cubic Rb2NaIrF6 (Fm-3m) was studied in PBEsol, where its cell volume per atom equals 15 Å³ per atom.

rhombohedral MgCd3SSe3 (R3m) was studied in PBEsol, where its cell volume per atom equals 27 Å³ per atom.

CoTe2 (Pa-3) was studied in r2SCAN, where its cell volume per atom equals 22 Å³ per atom. When CoTe2 (Pnnm) is measured, the volume is 21.60 Å³/atom (diffraction).

Within MACE-MPA-0 (machine-learned potential), In2O3 (Pbcn) (+3% biaxial strain in the (001) plane) is found to have a cell volume per atom of 13 Å³ per atom. In experiments on unstrained In2O3 (R-3c), the volume is 12.61 Å³/atom (diffraction).

trigonal Ca6IrO (P-31m) was studied in r2SCAN+rVV10, where its cell volume per atom equals 31 Å³ per atom.

Fe11Co5 (P4/mmm) was studied in r2SCAN, where its cell volume per atom equals 11 Å³ per atom.

In3Al3P2Sb4 (P3m1) (at 3 GPa) was studied in LDA, where its cell volume per atom equals 27 Å³ per atom.

Within r2SCAN, rhombohedral Ca2Ni7 (R-3m) is found to have a cell volume per atom of 14 Å³ per atom.